{"compound": "Ca3(BH4)3(BO3)", "space_group": "Cmc21, no. 36", "system": "holes", "method": "HSE06+SOC", "S at carrier concentration 1e+18 cm⁻³ and T = 900 K [μV/K]": 746, "S at carrier concentration 1e+19 cm⁻³ and T = 900 K [μV/K]": 548, "S at carrier concentration 1e+20 cm⁻³ and T = 900 K [μV/K]": 350, "S at carrier concentration 1e+21 cm⁻³ and T = 900 K [μV/K]": 150}
{"compound": "TiTa6Mo2", "space_group": "C2/m", "method": "r2SCAN", "absolute value of eQV_zz/h at the molybdenum nucleus [MHz]": 1.38, "highest-frequency Mo NQR line [MHz]": 0.410}
{"compound": "In2GaSb3", "space_group": "Imm2, no. 44", "method": "PET-OMAD-S (machine-learned potential)", "Debye temperature from elastic constants [K]": 205.5}
{"compound": "La2NiMnO6", "space_group": "P21/c, no. 14", "system": "300 K", "method": "r²SCAN+U", "lattice thermal conductivity [W/(m K)]": 4.0, "phonon thermal conductivity of the isotopically pure crystal [W/(m K)]": 4.0, "lattice thermal conductivity at a crystallite size of 100 nm [W/(m K)]": 3.0, "lattice contribution to the thermal diffusivity [mm²/s]": 1.4, "constant-volume heat capacity [MJ/(m³ K)]": 2.83, "Cv-weighted anharmonic phonon linewidth as % of frequency": 2.4}
{"compound": "Cs2CaCl4", "space_group": "Pbam", "method": "r²SCAN+U, scaled to measurement", "Eem(Mn²⁺) from r²SCAN+U [eV]": 2.00}
{"compound": "ScPdCuGa", "space_group": "F-43m, no. 216", "method": "r2SCAN", "C_abs/V of a small sphere in water (400–700 nm) [μm²/μm³]": 23, "C_abs/V of a small sphere in water (700–1350 nm) [μm²/μm³]": 5.4}
{"compound": "Zr3AlB4", "space_group": "Pmmm, no. 47", "method": "r2SCAN", "L*": 76, "color coordinate a*": -1, "b* (CIELAB color)": 0.00, "metric chroma C*ab": 1}
{"compound": "Mg3S2Se", "space_group": "P63mc, no. 186", "method": "r2SCAN", "mass per unit volume [g/cm^3]": 2.519, "mean NN distance [angstrom]": 2.467, "unit-cell edge length a [angstrom]": 4.085, "c-axis lattice parameter [angstrom]": 19.70, "average distance from the Mg site to its 4 nearest neighbors [angstrom]": 2.490}
{"compound": "L21 TiCu2Al", "method": "PBEsol", "mass per unit volume [g/cm^3]": 6.359, "mean NN distance [angstrom]": 2.578, "unit-cell edge length a [angstrom]": 5.953, "average distance from the Cu site to its 8 nearest neighbors [angstrom]": 2.578, "measured": "a = 6.024 Å"}
{"compound": "Si0.71Ca0.29O0.44N0.85 glass", "method": "r²SCAN+rVV10", "remark": "a learned potential made the glass", "phonon heat capacity Cv(500 K) in the harmonic approximation [J g⁻¹ K⁻¹]": 0.911, "phonon heat capacity Cv(600 K) in the harmonic approximation [J g⁻¹ K⁻¹]": 0.967}
{"compound": "Tl2BeSnTe4", "space_group": "I-42m, no. 121", "method": "r²SCAN+rVV10", "calculated energy band gap [eV]": 0.77}
{"compound": "K2Li2HfSe4", "space_group": "C2/m, no. 12", "method": "PBEsol", "calculated lowest direct bandgap [eV]": 0.947}